First-principles data

compound & symmetry & case & functional & remark & result & experiment \\
\hline
Li2MgTi3O8 & R-3m & - & HSE06 & - & computed least direct gap 4.13 eV & - \\
GaGeTe & R-3m & - & PBEsol & - & density 5.40 g/cm³ & density 5.46 g/cm³ (rhombohedral, calculated from lattice parameters, X-ray) \\
SnGeSTe(010) & Cm & film 8.4 angstroms in thickness & PBE & - & computed band gap 0.8 eV & - \\
Rb$_2$MgCrF$_6$ & P4/mbm & - & r²SCAN+U & the magnetic order is undecided & net magnetic moment 0.4 μB per atom & - \\
Y$_2$Tc$_3$NiSi$_4$ & P-4m2 & - & r²SCAN+rVV10 & - & density 6.53 g/cm³; energy above competing phases 29 meV/atom; cohesive energy 6.02 eV/atom; states at Fermi level 0.61 per eV per atom & - \\
zincite (ZnO) & - & under biaxial strain of +3.6% in the (0001) plane, other dimensions fixed & GW (G0W0 from PBE) & - & computed smallest direct gap 1.761 eV & unstrained ZnO (P63mc): band gap 3.37 eV (300 K) \\
fluorite-type NbH$_2$ & - & - & r2SCAN & - & density 6.71 g/cm³; energy above competing phases -31 meV/atom; cohesive energy 3.97 eV/atom; states at Fermi level 0.31 per eV per atom & cohesive energy 4.13 eV per atom \\
GaAl$_2$N$_3$ & I-4m2 & - & PBEsol & - & lowest optical phonon at the zone centre (negative if imaginary) 210.7 cm⁻¹; mean lattice thermal conductivity at 300 K 118.4 W/(m K); lattice thermal conductivity across the c axis at 300 K 140.3 W/(m K); mean lattice thermal conductivity at 300 K with a single isotope of each element 123.8 W/(m K) & - \\
hcp Re & - & - & r2SCAN & without LO-TO splitting & highest zone-center phonon frequency 117 cm⁻¹ & - \\
La$_2$ThO$_4$I$_2$ & I4/mmm & temperature: 300 & r²SCAN+D4 & - & lattice thermal conductivity in r2SCAN with dispersion forces at 300 K in the best direction 8.4 W/(m K); lattice thermal conductivity in its worst direction at 300 K by the Boltzmann equation in r2SCAN 0.84 W/(m K); ratio of the lattice thermal conductivity in r2SCAN with dispersion forces at 300 K in the best direction to that in the worst 10.0; mean lattice thermal conductivity with one isotope of each element at 300 K by the Boltzmann equation in r2SCAN 5.89 W/(m K); mean width of the phonons, as a share of their frequency, in r2SCAN with dispersion forces at 300 K 1.9 %; share of the lattice thermal conductivity that is tunnelling between modes at 300 K by the Boltzmann equation in r2SCAN 2 % & - \\
tetragonal rutile SnO$_2$ & - & - & PET-OMAD-S (machine-learned potential) & - & elastic constant C44 87.47 GPa; Poisson's ratio (Hill average) 0.381 & C44 103 GPa (single crystal, ultrasonic pulse superposition), Poisson's ratio 0.291 (polycrystal, 293 K) \\
half-Heusler LiZnSb & - & - & an optimally tuned hybrid (PBE-based, with a spin-orbit correction) & - & computed excess of the least direct gap over the band gap, by the optimally tuned hybrid 0.35 eV & - \\
rutile HfO$_2$ & P4$_2$/mnm & under uniaxial strain of +3.6% in the [100] direction & PBEsol & - & lattice constant c 3.185 Å; density 9.374 g/cm³; mean distance to the nearest neighbour 2.079 Å; shortest distance from Hf to its first shell of neighbours 2.079 Å; longest distance from Hf to its first shell of neighbours 2.090 Å; mean transverse strain -1.378 % & unstrained HfO2 (phase not stated): density 10.2 g/cm³ \\
LaGdAsTe & P2$_1$/m & - & PBE & - & density 6.92 g/cm³; energy above competing phases -27 meV/atom; cohesive energy 4.92 eV/atom; states at Fermi level 0.63 per eV per atom & - \\
KTaO$_3$ & Pm-3m & under biaxial strain of -2.4% in the (001) plane & PET-OMat-S (machine-learned potential) & - & volume 13 Å³ per atom & unstrained KTaO3 (Pm-3m): volume 12.69 Å³/atom (298 K, diffraction) \\
InAlSb$_2$(11-20) & P3m1 & film 4.5 angstroms in thickness & r2SCAN & - & computed band gap 1.7 eV & - \\
Sr$_2$ZnN$_2$ & I4/mmm & at p = 10 GPa & PBEsol & - & lowest optical phonon at the zone centre (negative if imaginary) 104.0 cm⁻¹; mean lattice thermal conductivity at 300 K 13.66 W/(m K); lattice thermal conductivity across the c axis at 300 K 12.05 W/(m K); lattice thermal conductivity along the c axis at 300 K 16.88 W/(m K); mean lattice thermal conductivity at 300 K with a single isotope of each element 14.29 W/(m K) & - \\
NaZn$_4$As$_3$ & Amm2 & - & r²SCAN+rVV10 & - & formation energy -0.3 eV per atom & - \\
Sc2RhO2 & I4/mmm & - & r²SCAN+rVV10 & - & share of sunlight that a flat surface absorbs 58 %; plasmonic quality −ε1/ε2 at 633 nm 0.00; reflectance at 633 nm 26 %; contrast of the reflectance between polarisations at 633 nm 2 points & - \\
Cs2TlMoF6 & Fm-3m & - & r²SCAN+U & - & computed least direct gap 4.04 eV & - \\
NaFeRh$_2$O$_8$ & P2/c & - & r²SCAN+U & - & formation energy -1.0 eV per atom & - \\
SnI$_2$ & I4$_1$/amd & - & r²SCAN+rVV10 & - & net magnetic moment 0.0 μB per atom & - \\
HeZnTe & F-43m & - & HSEsol & - & computed least direct gap 2.84 eV; density 5.46 g/cm³; energy above competing phases 145 meV/atom & - \\
D022 TiAl$_3$ & I4/mmm & - & PET-OMat-S (machine-learned potential) & - & lowest optical phonon at the zone centre (negative if imaginary) 200.1 cm⁻¹ & - \\
ScBiSb$_2$Se$_6$ & - & Mn$_{\mathrm{Sc}}$ in a sheet, on 1 of 4 sublattice sites & r2SCAN & doubtful & ionization potential 6.0 eV & - \\
MgBe7 & P-6m2 & - & PBEsol & - & density 1.895 g/cm³; mean distance to the nearest neighbour 2.274 Å; lattice constant a 4.883 Å; lattice constant c 3.708 Å; mean distance from Be to its 12 nearest neighbours 2.381 Å; mean distance from Mg to its 12 nearest neighbours 2.430 Å & - \\
KAlF4 & Cmcm & - & HSE06 & - & computed band gap 9.4 eV & - \\
Zr$_2$InGa$_5$ & I4/mmm & - & r2SCAN & - & density 7.43 g/cm³; energy above competing phases 88 meV/atom; cohesive energy 3.91 eV/atom; states at Fermi level 0.41 per eV per atom & - \\
TiMoN & P3m1 & - & PBEsol & without LO-TO splitting & highest zone-center phonon frequency 601 cm⁻¹ & - \\
ThPa3Co4Sn4 & P-62m & - & r2SCAN & - & largest atomic moment 0.89 μB; magnetisation 0.01 T; size of the spin polarisation at Fermi level 15 %; lead of parallel spins over the best other order -9 meV per magnetic atom & - \\
antifluorite Li$_2$O & - & at p = 4 GPa & PET-OMAD-S (machine-learned potential) & - & volume 8 Å³ per atom & Li2O (Fm-3m) at ambient pressure: volume 8.26 Å³/atom (diffraction) \\
Sr$_2$TiSnO$_6$ & Fm-3m & - & PBE & - & static dielectric constant 55 & - \\